First-principles data

compound; space group; system; theory; remark; result; measured
K3MoTe4; I-43m; -; vdW-DF-cx; doubtful: it includes the strain energy of another functional's geometry; formation enthalpy -0.61 eV atom⁻¹; -
BaTi(PO4)2; P-3m1; -; r2SCAN; -; electron effective mass 1.60 m₀; -
gurimite (Ba3V2O8); -; -; PET-OMat-S (machine-learned potential); -; cell volume per atom 16.7 A^3/atom; volume 15.88 Å³/atom (diffraction)
CaMo6S8; R-3; -; r2SCAN; -; "Mo NQCC (absolute value) 1.55 MHz; highest zero-field quadrupole resonance frequency of the Mo nuclei 0.413 MHz"; -
Au2SnF8; P-1; at 300 K; r²SCAN+rVV10; -; "κ-weighted median phonon group velocity for transport along the most conductive direction 1.3 km/s; median heat-carrier lifetime in the most thermally conductive direction 4.4 ps"; -
K2B12F12; C2/c; -; r²SCAN shifted to the HSE06 gap; -; "direct optical absorption onset E_onset at 1 μm⁻¹ 6.82 eV; calculated absorption onset relative to the band gap 2.86 eV; direct optical absorption onset E_onset at 10 μm⁻¹ 7.96 eV; absorption coefficient at 589 nm from direct transitions 0.00 per μm; ideal solar conversion efficiency of a 0.5 micron thick PV cell without phonon-assisted absorption 0.0 %"; -
Ca2Hf3O8; C2/m; -; r2SCAN; -; "dimensionless Fröhlich coupling strength for electrons 3.00; electron-polaron binding energy E_b 225 meV; electron polaron effective mass 2.0 m₀; mean polar LO phonon energy 72 meV"; -
BaLa2Se4; I-42d; T/K = 600; r²SCAN+rVV10; -; "cubic-to-harmonic force ratio in percent at classical thermal displacements 22; percentage contribution of four-phonon processes to the scattering of heat-carrying phonons 11; percentage of κ_lat carried by phonon coherences 29"; -
MnP2O7; P21/c; -; r²SCAN+U; -; "K/μ 1.46; longitudinal speed of sound 7.17 km/s; transverse wave speed c_T 4.29 km/s; Debye sound velocity v_D 4.75 km/s; Debye temperature 625 K; lower limit of lattice thermal conductivity 1.7 W/(m K)"; -
Y3Pt7Au2; R-3m; -; r2SCAN; -; (ρλ)_max (worst transport axis) 21.2 ×10⁻¹⁶ Ω m²; -
BaZnBe2(BO3)2F2; P-3; -; r2SCAN; -; "mean Bader charge on barium atoms 1.71 e; mean Bader charge on zinc atoms 1.42 e; mean Bader charge on beryllium atoms 1.77 e; mean Bader charge on boron atoms 2.42 e; mean Bader charge on oxygen atoms -1.62 e; mean Bader charge on fluorine atoms -0.89 e"; -
Pb6LaO7Cl; C2/m; -; r²SCAN+rVV10; -; "Cl NQCC (absolute value) 1.00 MHz; highest zero-field quadrupole resonance frequency of the Cl nuclei 0.555 MHz"; -
NH4In(HPO3)2; P63mc; holes; HSE06 + spin-orbit coupling; -; "thermopower at 300 K for a doping level of 1e+18 cm⁻³ 640 μV/K; thermopower at 300 K for a doping level of 1e+19 cm⁻³ 442 μV/K; thermopower at 300 K for a doping level of 1e+20 cm⁻³ 244 μV/K; thermopower at 300 K for a doping level of 1e+21 cm⁻³ 63 μV/K"; -
Zr4TaZn5; P4/mmm; -; r2SCAN; -; "D(E_F) with spin-orbit interaction 0.27 per eV per atom; atomisation energy per atom including spin-orbit effects 3.94 eV atom⁻¹"; -
ScZr2Ni; Cmcm; -; r2SCAN; -; "ħω_p 2.82 eV; root mean square (RMS) electron velocity on the Fermi surface 2.56 ×10⁵ m/s; λ × ρ_0 16.5 ×10⁻¹⁶ Ω m²; minimum plasma frequency 2.52 eV; maximum Drude plasma frequency 3.14 eV; ρλ product along the best axis 13.2 ×10⁻¹⁶ Ω m²"; -
C12H18IN; P2_1; -; r²SCAN+rVV10; -; "I NQCC (absolute value) 43.1 MHz; highest zero-field quadrupole resonance frequency of the I nuclei 12.6 MHz"; -